1. Fr2H2Se [C2/c, #15]: hybrid DFT (HSE06) theoretical band gap 3.2 eV
2. Bi5Ca8Te [I-4, #82]: r2SCAN+rVV10 bulk modulus 39 GPa
3. MoTa3 [Pmma, #51]: DFT (r2SCAN) interband ε2 (0.5 eV) 83, interband ε2 (0.75 eV) 54, interband ε2 (1 eV) 42, interband ε2 (1.25 eV) 23, interband ε2 (1.5 eV) 18, interband ε2 (2 eV) 16
4. AlCu2InTe4 [I-42m, #121], V(Al): r2SCAN+rVV10 with HSE06 band edges unpaired electrons (charge 0) 1, unpaired electrons (charge -2) 1, unpaired electrons (charge -3) 0.00
5. Co4Ga11Mn9 [Cm, #8]: DFT (r2SCAN) states at the Fermi level per eV per atom of its element (Mn 3d) 0.57, states at the Fermi level per eV per atom of its element (Co 3d) 0.69, states at the Fermi level per eV per atom of its element (Ga 4s) 0.042, states at the Fermi level per eV per atom of its element (Ga 4p) 0.22
6. PRbZn [P63/mmc, #194], (11-20) facet, 10.1 Å thick layer: DFT (LDA) surface electron affinity 2.7 eV
7. BaV(AsO4)2 [C2/m]: r2SCAN+U theoretical band gap 1.4 eV
8. Au2LaRh [C2/c, #15]: DFT (r2SCAN) (remark: elastically unstable) density 12.5 g/cm³
9. F-43m GaSb(100) on Fm-3m LiI(100): r2SCAN+rVV10 with HSE06 band edges valence offset (film less substrate) 2.29 eV, conduction offset (film less substrate) -2.06 eV
10. GdIn [Pmmm]: DFT (r2SCAN) (remark: metallic, and in good metals electrons carry most of the heat) bulk over shear modulus 2.18, longitudinal sound speed 3.34 km/s, transverse sound speed 1.78 km/s, mean sound speed 1.99 km/s, Debye temperature 198 K, minimum lattice thermal conductivity 0.43 W/(m K)
11. Cd4GeSe6 [Cc, #9]: DFT (r2SCAN) theoretical band gap 1.2 eV [experiment: band gap 1.77 eV (single crystal, direct, photocurrent quantum yield spectra)]
12. CeGeO [I4/mmm]: DFT (r2SCAN) formation energy -2.2 eV per atom
13. Hg2Mg2Se3Te [P-4m2, #115], -1.6% (100) biaxial strain: PET-MAD-S 1.6 (machine-learned potential) energy relative to the unstrained cell 3.112 meV/atom, mean in-plane stress, positive in tension -1.048 GPa
14. Br8CrMg3 [C2/m, #12]: hybrid DFT (HSE06) sizes of the largest moments within atomic spheres (Cr) 3.57 μB
15. Pd2SiY [Pnma, #62]: DFT (r2SCAN) volume 18 Å³ per atom
16. a-GaO (atomic ratio Ga:O = 40:60), Ge(Ga): hybrid DFT (HSE06) (remark: this method missed its lab check; a learned potential made the glass) standard deviation over sites of the vertical level above valence band (charge 0 to +1) 0.42 eV, standard deviation over sites of the vertical level above valence band (charge -1 to 0) 0.42 eV
17. F3InNi [Pm-3m, #221]: PBEsol+DMFT largest lasting moment of a d shell in the paramagnet 1.940 μB, largest instantaneous moment of a d shell 1.956 μB
18. InIrLa2 [Cmcm, #63]: DFT (r2SCAN) formation energy -0.7 eV per atom
19. HfLa2N2S2 [I4/mmm, #139], conduction electrons: r2SCAN with spin–orbit coupling (remark: The undoped crystal's own electrons and holes change the coefficient by 10 μV/K or more up to 10¹⁸ per cm³ at 900 K, and the second set's often at heavier doping and lower temperature too. Those values hang on the gap, and on giving electrons and holes the same relaxation time. r2SCAN usually makes a gap too narrow. HSE06 gives these bands a gap of 1.62 eV) Seebeck coefficient at 300 K (doping 1e+18 per cm³) -448 μV/K, Seebeck coefficient at 300 K (doping 1e+19 per cm³) -262 μV/K, Seebeck coefficient at 300 K (doping 1e+20 per cm³) -115 μV/K, Seebeck coefficient at 300 K (doping 1e+21 per cm³) -45 μV/K
20. Ag3GaZn2 [Cmcm, #63]: DFT (r2SCAN) absorption of a small sphere in water (400 to 700 nm) 9.0 μm²/μm³, absorption of a small sphere in water (700 to 1350 nm) 2.1 μm²/μm³
21. ZnSnSbAs [Cc]: the study of doping limits (r2SCAN+rVV10, against HSE06's band edges) n-type doping limit below the conduction-band bottom -0.08 eV, p-type doping limit above the valence-band top -0.40 eV
22. GePtZr [Pnma, #62]: DFT (r2SCAN) lattice constant a 6.694 Å, lattice constant b 3.988 Å, lattice constant c 7.698 Å, density 11.60 g/cm³, mean distance to the nearest neighbour 2.617 Å, shortest distance from Ge to its first shell of neighbours 2.533 Å [experiment: a = 6.658, b = 3.975, c = 7.665 Å (powder XRD, on the paper's own axes)]
23. Co4Si7Ta4 [I4/mmm, #139], (001) facet, slab: large: DFT (r2SCAN) adsorption energy of F by r2SCAN -1.79 eV
24. Zn2P2S6 [P-1]: r2SCAN+rVV10 hole density of states mass 1.6 m_e, effective density of valence states at 300 K 5.1e+19 per cm³, distance to the next valence band 0.38 eV
25. LaOSn [P4/nmm, #129], temperature: 300, mass of: O, mass: 128.0: Boltzmann equation in r2SCAN, with O's mass set to 128 (remark: without scattering by electrons; metallic, and in good metals electrons carry most of the heat; the lattice part leaves out scattering by electrons, so may be too high) lattice thermal conductivity along b at 300 K by the Boltzmann equation in r2SCAN, with one element's mass changed 3.47 W/(m K), lattice thermal conductivity along c at 300 K by the Boltzmann equation in r2SCAN, with one element's mass changed 0.80 W/(m K)
26. H2LiO4P [Pna21, #33]: DFT (r2SCAN) energy above hull 0.0 meV/atom, cohesive energy 4.58 eV/atom, density 2.12 g/cm³ [experiment: density 2.03 g/cm³]
27. Co9MoV2 [P4/mmm, #123]: DFT (r2SCAN) magnetisation 0.41 T, spin polarisation at Fermi level -81 %
28. As2CoW [P63/mmc, #194]: PET-OMat-S (machine-learned potential) formation energy -0.1 eV per atom
29. C2/c LuNbO4(110) on P21/c Ag2SiS3(001): r2SCAN+rVV10 with HSE06 band edges valence offset (film less substrate) -1.50 eV, conduction offset (film less substrate) 1.20 eV
30. CaCu5-type NdPt5: DFT (r2SCAN) bulk modulus 201 GPa
31. As7P5Ru3 [P1, #1], +3% [010] uniaxial strain, lateral dimensions fixed: DFT (r2SCAN) energy relative to the unstrained cell 11.08 meV/atom, uniaxial stress, positive in tension 6.512 GPa
32. CuInMgTe3 [Cm, #8], Sn(In): r2SCAN+rVV10 with HSE06 band edges zero phonon line (hole capture at charge 0) 0.84 eV, relaxation energy (hole capture at charge 0) 0.20 eV, mean phonon energy (hole capture at charge 0) 16 meV, lower bound on the Huang Rhys factor (hole capture at charge 0) 12.1, classical barrier to nonradiative capture (hole capture at charge 0) 0.51 eV, emission peak if radiative (hole capture at charge 0) 0.64 eV